Computed values

SevenNet-l3i5 (machine-learned potential) run on NbPbAs [P4/nmm] finished: V/N = 20.8 Å³/atom
r²SCAN+rVV10 run on CaBiInBr6 [P-31c, no. 163] finished: m_e* in the ab plane = 1.2 m₀, electron effective mass along [001] = 1.1 m₀
r²SCAN+U run on Ba2MnSi2O7 [P-421m] finished: V/N = 15.7 Å³/atom
r²SCAN+rVV10 run on Pd(111) on a BiCuS2(001) substrate finished: shortest interatomic distance across the interface = 2.29 Å, interfacial dipole shift = 0.0953 eV
r²SCAN+rVV10 run on YIr2(111) on an InSe(0001) (P63/mmc) substrate (remark: this method failed a lab check: work of separation) finished: interfacial work of separation = 1.66 J m-2
DFT (PBEsol) run on Mg4Sn3 [Immm, no. 71] finished: D(E) averaged from about 0.2 eV below to about 0.2 eV above E_F = 0.402 states/eV per atom, shear modulus (VRH average) = 10.06 GPa, E_Hill = 28.20 GPa, isotropic Poisson ratio (VRH) = 0.401, polycrystalline longitudinal elastic wave velocity v_l = 3.618 km s⁻¹, transverse acoustic velocity v_T in polycrystalline form = 1.469 km s⁻¹
r²SCAN+SOC run on PdZn3 [I4/mmm, no. 139] finished: D(E) averaged from about 0.2 eV below to about 0.2 eV above E_F = 0.202 states/eV per atom, Fermi-surface average of v_F = 10.69 10⁵ m/s
hybrid DFT (HSE06) run on O-Al-Hf glass (25 at.% Al and 12.5 at.% Hf, balance O), As_Al, arithmetic mean over sites (remark: this method missed its lab check; a learned potential made the glass) finished: vertical transition level (+2 → +1) relative to the valence band maximum = 5.18 eV, vertical (Franck–Condon) +2 → +1 transition level below the CBM = 0.55 eV, vertical transition level (+1 → +2) relative to the valence band maximum = 0.18 eV, vertical (Franck–Condon) +1 → +2 transition level below the CBM = 5.55 eV, vertical transition level (+1 → 0) relative to the valence band maximum = 3.45 eV, vertical (Franck–Condon) +1 → 0 transition level below the CBM = 2.28 eV
DFT (r2SCAN) run on TlBS2 [R-3m, no. 166], T = 600 K finished: median v_g of heat-carrying phonons along the κ_max direction = 1.2 km s⁻¹, median lifetime of heat-carrying phonons along the direction of highest thermal conductivity = 0.89 ps
hybrid DFT (HSE06) run on LiAl2(OH)6Br [P63/mcm, no. 193] finished: theoretical bandgap = 5.93 eV
DFT (r2SCAN) run on CrCoRh4Ga2 [P4/mmm, no. 123] finished: rhodium electric field gradient (EFG) asymmetry parameter = 0.76
r²SCAN+U run on LaBiFe4O9 [Pmc21] finished: formation enthalpy = -1.97 eV per atom
DFT (r2SCAN) run on CaRuO3 [R-3c, no. 167] finished: PDOS(E_F) of calcium 3d orbitals per eV per atom of Ca = 0.027, PDOS(E_F) of ruthenium 4d orbitals per eV per atom of Ru = 1.13, PDOS(E_F) of oxygen 2p orbitals per eV per atom of O = 0.15
r²SCAN+U run on ZnFe2V3O11 [P-1, no. 2] finished: electron effective mass at 3° from the a axis = 19 m₀, effective electron mass at 13° to the b* axis = 41 m₀
r²SCAN+rVV10 run on Zn0.69Hf0.26Si0.05O1.31 glass (remark: a learned potential made the glass) finished: mean Z*_Hf = 4.80 e, mean Z*_O = -2.19 e, mean Z*_Si = 3.33 e, mean Z*_Zn = 2.12 e
DFT (r2SCAN) run on GdYAl [Pnma, no. 62] finished: B_0 = 54 GPa
DFT (r2SCAN) run on Mg3Ni2PdGa3 [P-6, no. 174], ε_[11-20] = +1%, uniaxial (remark: doubtful) finished: elastic strain energy = 0.502 meV per atom
DFT (r2SCAN) run on Sc3Ru2Cd [P4/mmm, no. 123] finished: Ru-site V_zz = 3.52 ×10²¹ V/m², ruthenium electric field gradient (EFG) asymmetry parameter = 0.00, magnitude of e²qQ/h at the Ru site = 39.1 MHz, maximum ruthenium nuclear quadrupole resonance (NQR) frequency = 11.7 MHz, Cd-site V_zz = -3.59 ×10²¹ V/m², cadmium electric field gradient (EFG) asymmetry parameter = 0.00
DFT (r2SCAN) run on TiMo8 [C2/m] finished: C44 = 121 GPa, C55 = 134 GPa, C66 = 119 GPa, C15 = -16.5 GPa, C25 = 30.3 GPa, C35 = -11.0 GPa
DFT (r2SCAN) run on BiCdO2Cl [P21/m, no. 11] finished: V/N = 19.0 Å³/atom [experiment: volume 18.65 Å³/atom (293 K, diffraction)]
DFT (r2SCAN) run on FeRuRh6 [P4/mmm] finished: density of states at the Fermi energy = 0.98 per eV per atom
G₀W₀@r²SCAN (with r²SCAN's spin-orbit coupling added) run on zinc-blende GaAs [F-43m, no. 216] finished: theoretical direct QP gap minus fundamental QP gap (G_0W_0, SOC included) = 0.00 eV
DFT (r2SCAN) run on Mg2Ir5InB2 [P4/mbm, no. 127] finished: Im ε_inter at ħω = 0.5 eV = 37, Im ε_inter at ħω = 0.75 eV = 34, Im ε_inter at ħω = 1 eV = 20, Im ε_inter at ħω = 1.25 eV = 13, Im ε_inter at ħω = 1.5 eV = 13, Im ε_inter at ħω = 2 eV = 16
r²SCAN + SOC run on YF3 [Cmcm, no. 63], mobile electrons finished: S (300 K, doping 1e+18 cm⁻³) = -552 uV/K, S (300 K, doping 1e+19 cm⁻³) = -355 uV/K, S (300 K, doping 1e+20 cm⁻³) = -170 uV/K, S (300 K, doping 1e+21 cm⁻³) = -53 uV/K
hybrid DFT (HSE06) run on NaPdPtO4 [Imma] finished: theoretical bandgap = 2.03 eV
PET-OMat-S (machine-learned potential) run on Ti2IrN [R-3m, no. 166] finished: shear modulus (VRH average) = 120.3 GPa, E_Hill = 307.5 GPa, C11 = 421.3 GPa, C12 = 115.8 GPa, C13 = 129.9 GPa, C33 = 491.6 GPa
DFT (PBEsol) run on Ti6V6Cr2Cu [Fmmm] finished: net magnetic moment μ = 0.08 μB per atom
HSE06 on a learned potential's paths run on MgF2 [I41/amd], Mg migration by the vacancy mechanism, charge: 2, path: the easiest finished: migration barrier = 0.75 eV
r²SCAN+U run on MnNbVO6 [Cm, no. 8], T = 300 K finished: median mean free path (MFP) of heat-conducting phonons = 4.3 nm, median speed of heat-carrying phonons = 3.1 km s⁻¹, median τ of heat-carrying phonons = 1.6 ps
r²SCAN+rVV10 with HSE06 band edges run on Sr2ZnBiP [P21/m, no. 11], Li_Zn, growth conditions most conducive to defect formation finished: formation energy ΔE_f with the Fermi level at the center of the bandgap = 0.45 eV
DFT (PBEsol) run on Mg3Cd3Pt4Au2 [I4/mmm, no. 139] finished: formation enthalpy = -0.52 eV per atom
DFT (r2SCAN) run on ZnCN2 [I-42d] finished: maximum e_33 over all directions = 0.24 C/m², largest longitudinal piezoelectric charge coefficient = 4.7 pC/N, largest shear piezoelectric modulus d = 12.5 pC/N, absolute value of the hydrostatic piezoelectric charge coefficient = 0.0 pC/N, max. longitudinal piezo voltage constant g = 77.6 mV m/N, largest electromechanical coupling k_t² = 0.7 %